NpPN in Cmcm; DFT-r2SCAN; electrons per atom (filled shells, N 2p): 3.6; band centre from the Fermi level (filled shells, N 2p): -3.34 eV
Fe2PtAl3 in P4/mmm; PBEsol+DMFT; largest lasting moment of a d shell in the paramagnet: 0.329 μB; largest instantaneous moment of a d shell: 1.635 μB; mass enhancement of the quasiparticles: 1.434
SrAlGeF in P4/nmm; DFT-r2SCAN; mean Bader charge (Sr): 1.60 e; mean Bader charge (Al): 1.72 e; mean Bader charge (Ge): -2.44 e; mean Bader charge (F): -0.87 e
VNi2Rh5 in Fmm2; DFT-r2SCAN; site moments (V): -1.18 μB; site moments (Ni): 0.89 μB
Y3In4 in Immm; DFT-r2SCAN; net moment: 0.14 μB/atom
amorphous Sb9Ge8Te83; r2SCAN+rVV10 (remark: a learned potential made the glass); density: 5.67 g/cm³
Ag2CuGaF6 in C2/m; DFT-PBEsol; calculated band gap: 1.13 eV
SrMnGe in P4/nmm; DFT (LDA); density of states within about 0.2 eV of the Fermi level: 0.703 states/eV per atom; spin polarisation near the Fermi level: -12.52 %; largest spin moment on one atom: 2.003 μB; magnetocrystalline anisotropy (positive for an easy axis): 0.215 meV/atom; magnetocrystalline anisotropy per volume (positive for an easy axis): 1.517 MJ/m³; orbital moment of the most magnetic element: 0.044 μB; vs lab value: ordered moment 3.29 μB (for Mn, at a low temperature, by neutron diffraction)
KLaPdO3 in C2/m, holes; HSE06 + SOC; Seebeck coefficient at 900 K (doping 1e+18 per cm³): 823 μV/K; Seebeck coefficient at 900 K (doping 1e+19 per cm³): 625 μV/K; Seebeck coefficient at 900 K (doping 1e+20 per cm³): 426 μV/K; Seebeck coefficient at 900 K (doping 1e+21 per cm³): 225 μV/K
AgPdV2S4 in P-3m1; DFT-r2SCAN (remark: metallic, and in good metals electrons carry most of the heat); bulk over shear modulus: 1.90; longitudinal sound speed: 4.96 km/s; transverse sound speed: 2.76 km/s; mean sound speed: 3.07 km/s; Debye temperature: 358 K; minimum lattice thermal conductivity: 0.89 W/(m K)
La2AgSi3 in P-6m2; DFT-r2SCAN; calculated band gap: 0.00 eV
YNiGa3 in I-4m2; DFT-r2SCAN; states at the Fermi level: 0.46 per eV per atom
Y2Mn2C3 in C2/m; DFT-r2SCAN; elastic constant (C44): 51.5 GPa; elastic constant (C55): 94.5 GPa; elastic constant (C66): 94.7 GPa; elastic constant (C15): -20.6 GPa; elastic constant (C25): 18.1 GPa; elastic constant (C35): 33.0 GPa
Y3MgRh2 in Ibam; DFT-r2SCAN; states at the Fermi level: 0.46 per eV per atom
copper gallium diselenide in P3m1, electrons as charge carriers; r2SCAN + SOC (remark: The undoped crystal's own electrons and holes change the coefficient by 10 μV/K or more up to 10²⁰ per cm³ at 300 K, up to 10²⁰ at 600 K and up to 10²¹ at 900 K, and the second set's often at heavier doping and lower temperature too. Those values hang on the overlap, and on giving electrons and holes the same relaxation time. r2SCAN can close a real gap. HSE06 gives these bands no gap); highest power factor over relaxation time (300 K): 6.5 ×10¹⁰ W/(m K² s); highest power factor over relaxation time (600 K): 23 ×10¹⁰ W/(m K² s); highest power factor over relaxation time (900 K): 46 ×10¹⁰ W/(m K² s)
HfSi5C6 in R3, -3% biaxial strain parallel to (0001); DFT-r2SCAN; static permittivity: 12.3
Co4ZnSi3 in R3; DFT-r2SCAN; shear modulus: 122 GPa; Young's modulus: 307 GPa
Mo6B3C in Amm2; rVV10; energy of formation: -0.13 eV/atom
LiMoS2 in P-1; DFT-r2SCAN; shear modulus: 56.6 GPa; Young's modulus: 139 GPa; Poisson ratio: 0.23; density: 4.50 g/cm³; hydrostatic bulk modulus: 83.0 GPa; universal anisotropy index: 0.58
CsTi2Cl7 in P21/m; r2SCAN+U+rVV10; highest phonon frequency: 431 cm-1; highest longitudinal phonon frequency at gamma: 431 cm-1; mean phonon frequency: 175 cm-1; Debye temperature of the mean phonon frequency: 336 K; widest phonon gap: 20 cm-1; zero point energy: 32.5 meV/atom
Ga4B6O15 in R3; DFT-r2SCAN; elastic constant (C15): 1.7 GPa
YWN3 in Cmcm, at 300 K; DFT-r2SCAN; lattice thermal conductivity within one 100 nm grain (a): 15 W/(m K); lattice thermal conductivity within one 100 nm grain (b): 3.7 W/(m K); lattice thermal conductivity within one 100 nm grain (c): 8.1 W/(m K)
a-Ir37W63; DFT-r2SCAN (remark: a learned potential made the glass; some cells are partly ordered); harmonic heat capacity (500 K): 0.131 J/(g K); harmonic heat capacity (600 K): 0.132 J/(g K)
Th3PN3 in R-3; DFT-r2SCAN; electrons per atom (filled shells, N 2p): 3.8; band centre from the valence band top (filled shells, N 2p): -2.15 eV
TiIr4Zn3 in I4/mmm; DFT-r2SCAN; bulk modulus: 241 GPa
NH5FeP3O10 in C2/c; r2SCAN+U; electron density of states mass: 30 m_e; effective density of conduction states at 300 K: 4.2e+21 per cm³; distance to the next conduction band of its spin: 0.01 eV; hole mass: 6.5 m_e; hole density of states mass: 7.3 m_e; effective density of valence states at 300 K: 4.9e+20 per cm³
Zr2PdPt3Al2 in P3m1, at the lattice parameters of Zr2PdNi3Al2; DFT-PBEsol; resistivity from phonons at 300 K (in the basal plane): 14.47 μΩ cm; resistivity from phonons at 300 K (along c): 21.57 μΩ cm; electron-phonon coupling constant λ: 0.316; electrons' mean free path at 300 K: 7.899 nm
Hf3Zr2N4 in C2/m; DFT-r2SCAN; energy of formation: -1.73 eV/atom
Ca2CoWO6 in P2_1/c, FM state; DFT-HSE06; calculated band gap: 3.10 eV
TiPoO4 in Cmc2_1; HSEsol; energy of formation: -2.11 eV/atom
ScTa4Mn5 in P4/mmm; DFT-r2SCAN; plasma frequency: 3.61 eV; rms Fermi velocity: 3.68 ×10⁵ m/s; resistivity times mean free path: 15.8 ×10⁻¹⁶ Ω m²; lowest plasma frequency: 1.81 eV; highest plasma frequency: 4.23 eV; resistivity times mean free path along best axis: 11.6 ×10⁻¹⁶ Ω m²
TlInAl2Cl8 in R-3; r2SCAN+rVV10; hole mass (in the ab plane): 5.9 m_e; hole mass (along c): 2.6 m_e